First-principles data

formula & symmetry & observed & method & result \\
\hline
monoclinic Ba$_2$ZnO$_3$ & C2/c, #15 & volume = 17.36 Å³/atom (diffraction) & DFT-r2SCAN & α$_V$/3 at 300 K 13.0 ppm/K; mean linear CTE at 300 K (full QHA) 13.9 ppm/K; Grüneisen parameter γ at 300 K 1.46; thermal pressure coefficient at 300 K 3.1 MPa/K; relative volume increase due to zero-point motion 0.63 % of volume; equilibrium volume at 300 K 17.67 Å^3/atom \\
monoclinic Y$_2$Al$_3$Si$_2$ & C2/m, #12 & - & DFT-r2SCAN & α$_V$/3 at 300 K 12.2 ppm/K; mean CLTE, 300 K to 1000 K 13.1 ppm/K; mean linear CTE at 300 K (full QHA) 12.9 ppm/K; Grüneisen parameter γ at 300 K 1.65; thermal pressure coefficient at 300 K 3.3 MPa/K; relative volume increase due to zero-point motion 0.63 % of volume \\